Simulation summary

In2Zr3OF12 [R-3m] was studied in HSE06, where its high-frequency dielectric constant equals 3.00, its refractive index (RI) equals 1.73, its birefringence Δn equals 0.002, its below-gap reflectance equals 0.072 and its electronic dipole polarizability equals 24.6 Å³ per formula unit. Within HSE06, Na4UO5 [I4/m] is found to have a high-frequency dielectric constant of 3.12, a refractive index (RI) of 1.77, a birefringence Δn of 0.046, a below-gap reflectance of 0.077 and an electronic dipole polarizability of 12.9 Å³ per formula unit. Within r²SCAN and r²SCAN+rVV10, Mg2Cd3TeS4 [I-4m2] is found to have a high-frequency dielectric constant of 5.18, an ionic permittivity of 3.09, a refractive index (RI) of 2.28, a birefringence Δn of 0.044, a below-gap reflectance of 0.152 and an electronic dipole polarizability of 35.6 Å³ per formula unit. Within HSE06, Eu(ClO4)3 [P63/m] is found to have a high-frequency dielectric constant of 2.56, a refractive index (RI) of 1.60, a birefringence Δn of 0.057, a below-gap reflectance of 0.053 and an electronic dipole polarizability of 17.7 Å³ per formula unit. Within HSE06, K2Na3P3O10 [C2/c] is found to have a high-frequency dielectric constant of 2.21, a refractive index (RI) of 1.49, a birefringence Δn of 0.021, a below-gap reflectance of 0.038 and an electronic dipole polarizability of 17.4 Å³ per formula unit. BaAl2O(BO3)2 [R32] was studied in r²SCAN0, where its high-frequency dielectric constant equals 2.30, its min ω_opt(Γ) equals 44 cm^-1 and its highest Γ-point phonon frequency including LO–TO splitting equals 1449 cm^-1. Measurements on it find an electronic permittivity of 2.3 (along c, square of the refractive index at the longest measured wavelength). rhombohedral ScGdO3 [R-3] was studied in HSE06, where its high-frequency dielectric constant equals 3.99, its refractive index (RI) equals 2.00, its birefringence Δn equals 0.055, its below-gap reflectance equals 0.111 and its electronic dipole polarizability equals 7.96 Å³ per formula unit. In the lab, ScGdO3 (Pnma) shows a refractive index of 2.17 (film, ellipsometry at 400 nm). Li2Si2O5 [Pbcn] was studied in r2SCAN, where its high-frequency dielectric constant equals 2.45, its ionic permittivity equals 2.73, its refractive index (RI) equals 1.57, its birefringence Δn equals 0.021, its below-gap reflectance equals 0.049 and its electronic dipole polarizability equals 7.71 Å³ per formula unit. Experimentally, Li2Si2O5 (phase not stated) has a refractive index of 1.55 (approximate). rhombohedral Ag3K3As2 [R-3m] was studied in r²SCAN and r²SCAN+rVV10, where its high-frequency dielectric constant equals 7.48, its ionic permittivity equals 4.33, its refractive index (RI) equals 2.73, its birefringence Δn equals 0.388, its below-gap reflectance equals 0.216 and its electronic dipole polarizability equals 35.1 Å³ per formula unit. orthorhombic SnZnAsP [I212121] was studied in r2SCAN, where its high-frequency dielectric constant equals 11.9, its ionic permittivity equals 2.24, its refractive index (RI) equals 3.46, its birefringence Δn equals 0.009, its below-gap reflectance equals 0.304 and its electronic dipole polarizability equals 17.9 Å³ per formula unit. triclinic V4Co3CaO12 [P1] was studied in HSE06, where its high-frequency dielectric constant equals 6.55, its refractive index (RI) equals 2.56, its birefringence Δn equals 0.145, its below-gap reflectance equals 0.192 and its electronic dipole polarizability equals 30.8 Å³ per formula unit. monoclinic InBiCa2O6 [P21/c] was studied in HSE06, where its high-frequency dielectric constant equals 4.29, its refractive index (RI) equals 2.07, its birefringence Δn equals 0.021, its below-gap reflectance equals 0.122 and its electronic dipole polarizability equals 16.5 Å³ per formula unit. tetragonal WAg2Se4 [I-42m] was studied in r²SCAN and r²SCAN+rVV10, where its high-frequency dielectric constant equals 6.93, its ionic permittivity equals 0.46, its refractive index (RI) equals 2.63, its birefringence Δn equals 0.159, its below-gap reflectance equals 0.202 and its electronic dipole polarizability equals 29.5 Å³ per formula unit. Within HSE06, cubic MgBa2TeO6 [Fm-3m] is found to have a high-frequency dielectric constant of 3.61, a refractive index (RI) of 1.90, a birefringence Δn of 0.000, a below-gap reflectance of 0.096 and an electronic dipole polarizability of 15.0 Å³ per formula unit. Ge2Se3S [Cm] was studied in HSE06, where its high-frequency dielectric constant equals 5.16, its refractive index (RI) equals 2.27, its birefringence Δn equals 0.556, its below-gap reflectance equals 0.151 and its electronic dipole polarizability equals 23.6 Å³ per formula unit. monoclinic TeSeO [P21/m] was studied in r²SCAN and r²SCAN+rVV10 (remark: has imaginary modes), where its high-frequency dielectric constant equals 9.84, its refractive index (RI) equals 3.14, its birefringence Δn equals 1.334, its below-gap reflectance equals 0.267, its electronic dipole polarizability equals 11.0 Å³ per formula unit and its maximum polar-mode LO frequency ω_LO equals 676 cm^-1.